Calculated properties

Calculations on CrW2CN2 (C2) (at 5 GPa) with PBEsol+DMFT yield an electronic heat capacity coefficient γ of 15.648 mJ/(mol K²).
Calculations on HfZr3Mo2Si4 (Amm2) with PBEsol+DMFT yield an electronic heat capacity coefficient γ of 7.60 mJ/(mol K²).
Calculations on Ti$_2$TaFe (I4/mmm, no. 139) with PBEsol+DMFT yield an electronic heat capacity coefficient γ of 17.600 mJ/(mol K²).
Calculations on WRh$_2$Al (P4/mmm, no. 123) with PBEsol+DMFT (remark: doubtful: differences from other cells or methods may come from unequal k-meshes, smearings or other settings) yield an electronic heat capacity coefficient γ of 2.564 mJ/(mol K²).
Calculations on PtRhAl2 (I4/mmm) with PBEsol+DMFT yield an electronic heat capacity coefficient γ of 2.428 mJ/(mol K²).
Calculations on HfV$_2$S$_4$Se$_2$ (P$\bar{3}$m1, no. 164) (lattice parameters set to TiV$_2$S$_4$Se$_2$ values) with PBEsol+DMFT yield an electronic heat capacity coefficient γ of 33.327 mJ/(mol K²).
With PBEsol+DMFT, we obtain for Cr$_2$NiGe (P4/mmm, no. 123) an electronic heat capacity coefficient γ of 10.244 mJ/(mol K²).
With PBEsol+DMFT, we obtain for Ni$_3$Bi (Pm$\bar{3}$m, no. 221) an electronic heat capacity coefficient γ of 17.848 mJ/(mol K²).
With PBEsol+DMFT, we obtain for ScCr$_4$C$_4$ (I4/m, no. 87) (P = 6 GPa) an electronic heat capacity coefficient γ of 21.078 mJ/(mol K²).
With PBEsol+DMFT, we obtain for MnFe$_3$Al$_6$ (Amm2, no. 38) an electronic heat capacity coefficient γ of 63.11 mJ/(mol K²).
Calculations on L12 VNi3 (Pm-3m) with PBEsol+DMFT yield an electronic heat capacity coefficient γ of 47.00 mJ/(mol K²).
Calculations on a (11$\bar{2}$0) slab of RuO$_3$ (P6$_3$22, no. 182) (4.7 Å thick film) with PBEsol+DMFT yield an electronic heat capacity coefficient γ of 9.796 mJ/(mol K²).
Calculations on MnFe$_4$Co$_3$ (Pmm2, no. 25) with PBEsol+DMFT yield an electronic heat capacity coefficient γ of 70.048 mJ/(mol K²).
Calculations on a (10$\bar{1}$0) slab of MgLaNi$_2$As$_2$ (P$\bar{3}$m1, no. 164) (10.7 Å thick film) with PBEsol+DMFT yield an electronic heat capacity coefficient γ of 8.886 mJ/(mol K²).
Calculations on Ni3In (Pm-3m) (+4.5% shear strain between [001] and [110]) with PBEsol+DMFT yield an electronic heat capacity coefficient γ of 26.224 mJ/(mol K²). Experiment gives Ni3In (P63/mmc) a Sommerfeld coefficient of 51.6 mJ/(mol K²) (with the phonons' share taken from Ni₃Sn, at a low temperature, from the heat capacity, on a sintered polycrystal).
Calculations on a (110) slab of CoPtNi$_2$Al$_2$ (P4mm, no. 99) (4.0 Å thick film) with PBEsol+DMFT yield an electronic heat capacity coefficient γ of 27.564 mJ/(mol K²).